Simulation summary

lutetium sesquisulfide in R-3m, +1% biaxial strain in the (0001) plane by r2SCAN+rVV10 => mh* (harmonic average over directions) 0.834 mₑ
B2 caesium bromide by TPSS (remark: doubtful) => mh* (harmonic average over directions) 1.370 mₑ
potassium barium bismuth iodide (KBaBiI6) in P312 by r2SCAN+SOC (remark: doubtful) => mh* (harmonic average over directions) 2.218 mₑ
beryllium cadmium sulfide (Be3Cd5S8) in R3m by MS-B86bl => mh* (harmonic average over directions) 0.518 mₑ
BeCdHg2Te4 in P-42m by PBEsol => mh* (harmonic average over directions) 0.117 mₑ, shear modulus (VRH average) 17.79 GPa, isotropic Young's modulus in the Voigt–Reuss–Hill (VRH) scheme 47.24 GPa, elastic stiffness constant C11 61.26 GPa, elastic stiffness constant C12 38.63 GPa
RbCsSb2O5 in P1 by r2SCAN (remark: doubtful) => mh* (harmonic average over directions) 4.964 mₑ
CdBaH4F8 in F222, on the lattice of SrCdH4F8 by HSE06 (remark: doubtful) => mh* (harmonic average over directions) 3.367 mₑ
HfGeN2O in Cc, -1% biaxial strain in the (001) plane by mBJ => mh* (harmonic average over directions) 3.528 mₑ
Cs2Rb2CdP2 in R-3m by SCAN+rVV10 => mh* (harmonic average over directions) 1.342 mₑ
strontium calcium lead sulfide (Sr3Ca3PbS8) in R-3m by r2SCAN+rVV10 (remark: doubtful) => mh* (harmonic average over directions) 0.526 mₑ
Ca2SbI in R-3m by SCAN+rVV10 => mh* (harmonic average over directions) 0.512 mₑ
AuRb5O2Te in P4/mmm by PBEsol+D3(BJ) (remark: doubtful) => mh* (harmonic average over directions) 1.799 mₑ
KAuSe2O8 in P-1 by WC (remark: doubtful) => mh* (harmonic average over directions) 4.244 mₑ
Li2MgSiTe4 in I-42m by AM05 (remark: doubtful) => mh* (harmonic average over directions) 1.003 mₑ
SrGaAlTeSe3 in Aem2 by r2SCAN => mh* (harmonic average over directions) 0.692 mₑ
SnGaBO4 in Pnma by PBEsol => mh* (harmonic average over directions) 1.795 mₑ
C6H6N2O2Te in P-1, at 1.5 GPa by r2SCAN+D3(BJ) (remark: doubtful) => mh* (harmonic average over directions) 1.867 mₑ
Al3AsSb2 in P3m1 by LDA => mh* (harmonic average over directions) 0.192 mₑ, shear modulus (VRH average) 32.86 GPa, isotropic Young's modulus in the Voigt–Reuss–Hill (VRH) scheme 83.63 GPa, elastic stiffness constant C11 110.1 GPa, elastic stiffness constant C12 38.56 GPa
Al2Ga3As4Sb in Cm by PBEsol => mh* (harmonic average over directions) 0.123 mₑ
mercury platinum chloride (HgPtCl6) in C2/m by vdW-DF => mh* (harmonic average over directions) 2.166 mₑ, shear modulus (VRH average) 6.43 GPa, isotropic Young's modulus in the Voigt–Reuss–Hill (VRH) scheme 17.53 GPa, Voigt-Reuss-Hill Poisson ratio ν_VRH 0.363
magnesium zinc cadmium telluride (MgZn2Cd2Te5) in P1 by LDA => mh* (harmonic average over directions) 0.199 mₑ
lead(II) titanate in Amm2 by WC => mh* (harmonic average over directions) 0.454 mₑ
C6H16O4P2 in P-1, at 2 GPa by HSE06+D3 (remark: doubtful) => mh* (harmonic average over directions) 1.316 mₑ
PbRaSeO6 in P312 by r2SCAN (remark: doubtful) => mh* (harmonic average over directions) 6.369 mₑ
lanthanum lutetium vanadium oxide (LaLuV2O8) in I-4m2 by PBEsol (remark: doubtful) => mh* (harmonic average over directions) 1.575 mₑ
TiCdCu2S2Se2 in C2 by PBEsol (remark: doubtful) => mh* (harmonic average over directions) 0.759 mₑ
La3Tl3S3TeSe2 in Cm by WC => mh* (harmonic average over directions) 0.432 mₑ
Al2SeS in Cmmm, 1 + 1 superlattice by TASK => mh* (harmonic average over directions) 0.280 mₑ
C6H6N2OTe2 in P21 by r2SCAN+D3(BJ) => mh* (harmonic average over directions) 1.732 mₑ
thallium gallium ditelluride in Ama2 by mBJ => mh* (harmonic average over directions) 0.937 mₑ; vs observed: TlGaTe2 (I4/mcm): hole mass = 0.73 m_e (Hall effect analysis)
VS2H in R3m, +2% uniaxial strain along [1-100] by rVV10 => mh* (harmonic average over directions) 2.580 mₑ, strain energy per atom 2.907 meV per atom, longitudinal stress in uniaxial tension (+) or compression (−) 3.375 GPa
indium gallium sulfide (InGa3S4) in R3m, at 2 GPa by MS0 => mh* (harmonic average over directions) 0.399 mₑ